First-principles data

At the HSE03 level, Au$_{2}$ScAgSi$_{2}$ (Amm2) shows a calculated electronic band gap of 0.00 eV.
According to HSE06, an Al vacancy defect in defect chalcopyrite Al$_{2}$CdTe$_{4}$ (2b site (0, 0, 0.5)) (remark: further charges may be stable) has a (−1/−2) level relative to the valence band maximum of 1.24 eV, a (−1/−2) level's depth below the conduction band minimum of 1.34 eV, a (−2/−3) level relative to the valence band maximum of 1.61 eV and a (−2/−3) level's depth below the conduction band minimum of 0.96 eV.
According to r²SCAN+rVV10, Mo$_{3}$InSe$_{3}$ (P6$_{3}$/m) has a formation energy from the elements of -0.50 eV atom⁻¹.
According to r²SCAN+U, USrTlCl$_{6}$ (P$\bar{3}$1c) has a ΔE$_{hull}$ of 63 meV atom⁻¹ and a D$_{calc}$ of 3.88 g/cm³.
According to r2SCAN, Sc$_{6}$GeP$_{2}$Te$_{3}$ (C2/m) has a mean Bader atomic volume of scandium of 11.6 Å³, a mean Bader atomic volume of germanium of 31.3 Å³, a mean Bader atomic volume of phosphorus of 29.3 Å³ and a mean Bader atomic volume of tellurium of 36.4 Å³.
According to HSE06, a (100) slab of V$_{3}$IrO$_{9}$ (C2/c) (top layer half a plane of Ir, then O, from the bulk band edges) has a surface ionization potential of 7.27 eV.
At the r2SCAN level, m-Ni$_{4}$B$_{3}$ shows a D$_{calc}$ of 7.60 g/cm³, a ΔE vs. competing phases of -16 meV atom⁻¹, a cohesive energy per atom of 5.57 eV atom⁻¹ and a N(E$_{F}$) of 0.39 per eV per atom. Experimentally, Ni4B3 (C2/c) has a density of 7.43 g/cm³ (monoclinic, theoretical density from lattice).
At the HSE06 level, CoTi$_{2}$ (I4/mmm) (uniaxial [110] strain of +2.4%) shows a volume of 15.0 Å3/atom. Experiment gives unstrained CoTi2 (Fd-3m) a volume of 12.70 Å³/atom (diffraction).
According to r2SCAN, Nb$_{3}$NiS$_{6}$ (P6$_{3}$22) has a calculated electronic band gap of 0.00 eV. Measurements on Nb3NiS6 (P6322) find a band gap of 0 eV (metallic, no gap).
At the PBEsol+DMFT level, RuLaNaH$_{6}$ (F$\bar{4}$3m) (+6.75% [001]/[110] shear strain) shows a largest long-lived d-shell local moment in the paramagnetic state of 0.000 μB and a maximum instantaneous local moment of a d shell of 1.287 μB.
According to r²SCAN with HSE06 band edges, a PtCoO$_{2}$/InGaAs$_{2}$(001) stack (remark: this method failed its lab check) has an E$_{c}$ − E$_{F}$ at the interface of 0.07 eV and an E$_{F}$ − E$_{v}$ at the interface of 0.44 eV.
According to PBEsol, a (10$\bar{1}$2) slab of TaTiN$_{2}$ (P6$_{3}$/mmc) has a WF of 3.97 eV.
At the HSE06 level, In$_{3}$CuK$_{2}$Se$_{6}$ (C2/c) (lattice parameters and atomic positions from r2SCAN+rVV10) shows a calculated lowest direct bandgap of 1.84 eV.
At the PET-OMat (a learned potential that was trained on PBE), at its own relaxed structure and not DFT's level, rock-salt NbC (Fm$\bar{3}$m) shows a formation energy from the elements of -0.47 eV atom⁻¹. In experiments on it, the formation enthalpy is -33.6 kcal/mol (NaCl type, 298 K).
According to LDA, gamma-InSe has a volume of 27.9 Å3/atom.
According to HSE06, RbCsSiTe$_{2}$Se (C2/m) has a calculated electronic band gap of 2.37 eV.
According to r2SCAN, Sc8C3OS4 (R-3m) has a scandium 3d density of states at the Fermi energy per eV per scandium atom of 0.41, a carbon 2p density of states at the Fermi energy per eV per carbon atom of 0.053, an oxygen 2p density of states at the Fermi energy per eV per oxygen atom of 0.030 and a sulfur 3p density of states at the Fermi energy per eV per sulfur atom of 0.046.
At the r²SCAN+rVV10 level, BiLa$_{3}$O (Pm$\bar{3}$m) shows a C11 of 120 GPa, a C12 of 55.9 GPa and a C44 of 27.0 GPa.
At the r2SCAN level, Ni4SnAs3 (Imm2) shows a real part ε$_{1}$ of the complex permittivity for 633 nm light of -7.8 and a dielectric loss factor ε″ at 633 nm wavelength of 15.
According to PBEsol, Ga₂HgSc₃ (P4/mmm) has a formation energy from the elements of -0.61 eV atom⁻¹.
According to HSE06, Zn$_{2}$CaP$_{2}$ (P$\bar{3}$m1) has a calculated electronic band gap of 1.52 eV.
At the r²SCAN+U level, NiCrF6 (R-3) shows a constant-volume specific heat capacity at 298 K of 0.715 kJ/(kg K).
At the r2SCAN level, ordered Mg$_{0.5}$Zn$_{0.5}$Cu$_{2}$In (P4/mmm) shows a G of 38.7 GPa, an elastic modulus (E) of 103 GPa, a Poisson ratio of 0.33, a D$_{calc}$ of 7.91 g/cm³, a bulk modulus of 102 GPa and a Ranganathan–Ostoja-Starzewski anisotropy index of 3.6.
According to HSE06 + spin-orbit coupling, electrons in the conduction band of SnZnAg$_{2}$TeS$_{3}$ (Cm) has a thermopower S with 1e+18 carriers/cm³ at 300 K of -266 μV/K, a thermopower S with 1e+19 carriers/cm³ at 300 K of -101 μV/K and a thermopower S with 1e+20 carriers/cm³ at 300 K of -30 μV/K.
According to PBEsol, the (11-20) surface of MgSc2MnO6 (R-3) (7.9 Å film) has a surface ionization potential of 5.37 eV.
According to r2SCAN, InAuAg$_{2}$Ba (Imm2) has a number of 5s electrons per indium atom in filled states of 1.6, a centroid of the occupied In 5s PDOS (E$_{F}$ = 0) of -5.25 eV, a number of 5p electrons per indium atom in filled states of 2.5 and a centroid of the occupied In 5p PDOS (E$_{F}$ = 0) of -2.55 eV.
According to r²SCAN+U, MoKRb$_{2}$F$_{6}$ (Fm$\bar{3}$m) has a mean Bader atomic volume of rubidium of 28.1 Å³, a mean Bader atomic volume of potassium of 17.3 Å³, a mean Bader atomic volume of molybdenum of 12.4 Å³ and a mean Bader atomic volume of fluorine of 16.9 Å³.
According to PBEsol+D3, InAlB2Sb4 (Pmm2) (remark: doubtful: it includes the strain energy of another functional's geometry) has a formation energy from the elements of 0.35 eV atom⁻¹.
At the r2SCAN level, Zn$_{6}$Fe (Fm$\bar{3}$m) (remark: metallic, and in good metals electrons carry most of the heat) shows a Pugh's ductility index (B/G) of 2.22, a longitudinal sound velocity v$_{L}$ of 4.56 km s⁻¹, a transverse sound velocity of 2.42 km s⁻¹, a mean sound speed of 2.70 km s⁻¹, a Debye temperature θ$_{D}$ of 330 K and a minimum lattice thermal conductivity κ$_{min}$ of 0.88 W/m-K.
According to r²SCAN+rVV10, Fm-3m KCl(100) on P63mc BeO(10-10) has a work of separation W$_{sep}$ of 0.644 J/m², a d$_{min}$ (film–substrate) of 2.46 Å and an interface dipole barrier of -1.21 eV.
At the r2SCAN level, ScCu$_{2}$YO$_{2}$Se$_{2}$ (P4mm) shows a slope of E$_{g}$ versus pressure of 41.4 meV/GPa, a calculated V(dE_g/dV) of -3.82 eV, a calculated slope of the minimum direct gap vs. ln(V/V$_{0}$) of -4.56 eV and a bulk modulus of 92.3 GPa.
According to r²SCAN+rVV10, MoLa$_{3}$As$_{5}$ (P4/nmm) has a volume of 25.2 Å3/atom.